DFT results

triclinic Ca₄GeN₄ [P1̄] was studied in r²SCAN (remark: without LO-TO splitting), where its highest phonon wavenumber at q = 0 (without LO–TO splitting) equals 672 cm-1.
Within PBEsol, WC-type MoC (+1% (101̄0) biaxial strain) (remark: without LO-TO splitting) is found to have a highest phonon wavenumber at q = 0 (without LO–TO splitting) of 598 cm-1.
Within r2SCAN+U, rhombohedral Sc₂AlCrO₆ [R3] (remark: without LO-TO splitting) is found to have a highest phonon wavenumber at q = 0 (without LO–TO splitting) of 699 cm-1.
Within r2SCAN+rVV10, monoclinic Al₂Se₃ [Cc] (remark: without LO-TO splitting) is found to have a highest phonon wavenumber at q = 0 (without LO–TO splitting) of 423 cm-1.
Within r2SCAN+rVV10, monoclinic Cu(OH)F [P2₁/c] (remark: without LO-TO splitting) is found to have a highest phonon wavenumber at q = 0 (without LO–TO splitting) of 3167 cm-1.
rhombohedral K₂TaNbO₆ [R3m] was studied in r²SCAN (remark: without LO-TO splitting), where its highest phonon wavenumber at q = 0 (without LO–TO splitting) equals 915 cm-1.
Within PET-OMAD-S (machine-learned potential), rhombohedral B₆Sb [R3̄m] (remark: without LO-TO splitting) is found to have a highest phonon wavenumber at q = 0 (without LO–TO splitting) of 962 cm-1.
KLiO [Cmce] was studied in r²SCAN (remark: without LO-TO splitting), where its highest phonon wavenumber at q = 0 (without LO–TO splitting) equals 677 cm-1.
Li6UO6 [R-3m] (+2% uniaxial strain along [1-100]) was studied in PBEsol (remark: without LO-TO splitting), where its highest phonon wavenumber at q = 0 (without LO–TO splitting) equals 704 cm-1.
tetragonal Au₂ZnGeTe₄ [I4̄2m] was studied in r²SCAN (remark: without LO-TO splitting), where its highest phonon wavenumber at q = 0 (without LO–TO splitting) equals 209 cm-1.
Within SOGGA11, monoclinic ZnIn₂SnN₄ [Pm] (remark: without LO-TO splitting) is found to have a highest phonon wavenumber at q = 0 (without LO–TO splitting) of 612 cm-1.
Within PET-MAD-S 1.6+D3(BJ) (machine-learned potential), wurtzite InAs (uniaxial strain ∥ [0001]: -1.6%) (remark: without LO-TO splitting) is found to have a highest phonon wavenumber at q = 0 (without LO–TO splitting) of 215 cm-1. When InAs (P63mc) is measured, the highest zone-centre phonon is 217.2 cm⁻¹ (nanostructure, 78 K, Raman scattering).
Within r²SCAN, trigonal Gd₂O₂Se [P3̄m1] (remark: without LO-TO splitting) is found to have a highest phonon wavenumber at q = 0 (without LO–TO splitting) of 440 cm-1.
Within rVV10, rhombohedral PdTe [R3̄m] (remark: without LO-TO splitting) is found to have a highest phonon wavenumber at q = 0 (without LO–TO splitting) of 185 cm-1.
Within rVV10, triclinic C₄H₅BrN₂O [P1̄] (at 3 GPa) (remark: without LO-TO splitting) is found to have a highest phonon wavenumber at q = 0 (without LO–TO splitting) of 3505 cm-1.
hexagonal Hf₄C₂AsSe [P6̄m2] was studied in SevenNet-0 (machine-learned potential) (remark: without LO-TO splitting), where its highest phonon wavenumber at q = 0 (without LO–TO splitting) equals 431 cm-1.
cubic CdSc₃C [Pm3̄m] was studied in r²SCAN (remark: without LO-TO splitting), where its highest phonon wavenumber at q = 0 (without LO–TO splitting) equals 401 cm-1.
niahite (NH₄MnPO₄·H₂O) was studied in r2SCAN+U+rVV10 (remark: has imaginary modes; without LO-TO splitting), where its highest phonon wavenumber at q = 0 (without LO–TO splitting) equals 3566 cm-1.
Within r2SCAN+U, orthorhombic Co₂O₃ [Pbca] (remark: without LO-TO splitting) is found to have a highest phonon wavenumber at q = 0 (without LO–TO splitting) of 736 cm-1.
trigonal Cd₃BeS₂Te₂ [P3m1] (at 6 GPa) was studied in PET-MAD-S 1.6 (machine-learned potential) (remark: without LO-TO splitting), where its highest phonon wavenumber at q = 0 (without LO–TO splitting) equals 607 cm-1.
Within PBEsol, Sr2LuPO6 [Fm-3m] (started as R-3) (remark: without LO-TO splitting) is found to have a highest phonon wavenumber at q = 0 (without LO–TO splitting) of 834 cm-1.
ScAuPb [F-43m] was studied in r²SCAN (remark: without LO-TO splitting), where its highest phonon wavenumber at q = 0 (without LO–TO splitting) equals 182 cm-1.
Y2W [I4/mmm] (at 2 GPa) was studied in PBEsol (remark: without LO-TO splitting), where its highest phonon wavenumber at q = 0 (without LO–TO splitting) equals 177 cm-1.
trigonal Ga₃AlSbAs₃ [P3m1] was studied in optB88-vdW (remark: without LO-TO splitting), where its highest phonon wavenumber at q = 0 (without LO–TO splitting) equals 345 cm-1.
Within r²SCAN, cubic Ba₂MgH₆ [Fm3̄m] (remark: without LO-TO splitting) is found to have a highest phonon wavenumber at q = 0 (without LO–TO splitting) of 1261 cm-1.
Ba2OSe [P4/nmm] was studied in r2SCAN+rVV10 (remark: without LO-TO splitting), where its highest phonon wavenumber at q = 0 (without LO–TO splitting) equals 409 cm-1.
CrGeWO6 [P42nm] was studied in r2SCAN+U (remark: without LO-TO splitting), where its highest phonon wavenumber at q = 0 (without LO–TO splitting) equals 841 cm-1.
hexagonal Nb₅Ge₃B [P6₃/mcm] was studied in r²SCAN (remark: without LO-TO splitting), where its highest phonon wavenumber at q = 0 (without LO–TO splitting) equals 587 cm-1.
Within r²SCAN, trigonal MgCa₂F₆ [P3̄1m] (uniaxial strain ∥ [0001]: -1.5%) (remark: without LO-TO splitting) is found to have a highest phonon wavenumber at q = 0 (without LO–TO splitting) of 440 cm-1.
monoclinic Pd₆AgAu₃In₂ [Cm] was studied in r²SCAN (remark: without LO-TO splitting), where its highest phonon wavenumber at q = 0 (without LO–TO splitting) equals 189 cm-1.
Within r²SCAN, hexagonal Hg₃AsS₄Br [P6₃mc] (remark: without LO-TO splitting) is found to have a highest phonon wavenumber at q = 0 (without LO–TO splitting) of 383 cm-1.
orthorhombic Sn₃InO [Cmcm] was studied in MACE-MPA-0 (machine-learned potential) (remark: without LO-TO splitting), where its highest phonon wavenumber at q = 0 (without LO–TO splitting) equals 227 cm-1.